Calculated properties

| Crystal | Space group | Theory | Remark | Result | observed |
|---|---|---|---|---|---|
| Co₃GaTaTi | P3m1 | DFT-r2SCAN | - | largest local moment 1.37 μ_B; magnetization 0.45 T; magnitude of the spin polarization at the Fermi level 100 %; energy by which FM order is favored over the best competing order 78 meV per magnetic atom | - |
| MnPd₈ | I4/mmm | DFT-r2SCAN | - | largest local moment 4.18 μ_B; magnetization 0.57 T; magnitude of the spin polarization at the Fermi level 21 %; energy by which FM order is favored over the best competing order 57 meV per magnetic atom | - |
| Co₃NiS₄ | R3m | r2SCAN+rVV10 | the magnetic order is undecided | largest local moment 0.44 μ_B; magnetization 0.00 T; magnitude of the spin polarization at the Fermi level 0.00 %; energy by which FM order is favored over the best competing order -2.1 meV per magnetic atom | - |
| SiY₄Zr | Cmcm | DFT-r2SCAN | the magnetic order is undecided | largest local moment 0.41 μ_B; magnetization 0.08 T; magnitude of the spin polarization at the Fermi level 6 %; energy by which FM order is favored over the best competing order -3 meV per magnetic atom | - |
| CuO₃Si | Pmma | r2SCAN+U | - | largest local moment 0.74 μ_B; magnetization 0.00 T; energy by which FM order is favored over the best competing order -1.6 meV per magnetic atom | - |
| F₆PdTi | R3̄ | DFT-r2SCAN | - | largest local moment 1.45 μ_B; magnetization 0.00 T; energy by which FM order is favored over the best competing order -9 meV per magnetic atom | - |
| BaOTi | P2 | DFT-r2SCAN | the magnetic order is undecided | largest local moment 0.18 μ_B; magnetization 0.02 T; magnitude of the spin polarization at the Fermi level 1 %; energy by which FM order is favored over the best competing order -3 meV per magnetic atom | - |
| Bi₇CoSb₂₄Se₄₈ | P1 | r2SCAN+rVV10 | the magnetic order is undecided | largest local moment 2.37 μ_B; magnetization 0.02 T; magnitude of the spin polarization at the Fermi level 5 %; energy by which FM order is favored over the best competing order 0.0 meV per magnetic atom | - |
| Cs12CrIr3F28 | Immm | DFT-r2SCAN | the magnetic order is undecided | largest local moment 1.74 μ_B; magnetization 0.01 T; energy by which FM order is favored over the best competing order 0.0 meV per magnetic atom | - |
| InOTi₃ | Pm3̄m | DFT-r2SCAN | the magnetic order is undecided | largest local moment 0.62 μ_B; magnetization 0.49 T; magnitude of the spin polarization at the Fermi level 15 %; energy by which FM order is favored over the best competing order 4 meV per magnetic atom | - |
| BiFeO₆SrTi | R3 | r2SCAN+U | - | largest local moment 3.97 μ_B; magnetization 0.00 T; energy by which FM order is favored over the best competing order -13 meV per magnetic atom | - |
| ilmenite-type MnSnO3 | R-3 | r2SCAN+U | - | largest local moment 4.21 μ_B; magnetization 0.00 T; energy by which FM order is favored over the best competing order -13 meV per magnetic atom | - |
| MoAl35As18P18 | Pm | r2SCANh | the magnetic order is undecided | largest local moment 1.75 μ_B; magnetization 0.02 T | - |
| GdYCu2O4 | R-3m | DFT-r2SCAN | - | largest local moment 6.85 μ_B; magnetization 0.00 T; energy by which FM order is favored over the best competing order -5 meV per magnetic atom | - |
| ErGeMn | Pnma | DFT-r2SCAN | 4f moments left out | largest local moment 3.74 μ_B; magnetization 0.00 T; magnitude of the spin polarization at the Fermi level 0.00 %; energy by which FM order is favored over the best competing order -77 meV per magnetic atom | ordered moment = 7.51 μB (for Er, 2 K) |
| NbBi2Sb | P4/nmm | r2SCAN+rVV10 | the magnetic order is undecided | largest local moment 0.29 μ_B; magnetization 0.04 T; magnitude of the spin polarization at the Fermi level 14 %; energy by which FM order is favored over the best competing order 0.0 meV per magnetic atom | - |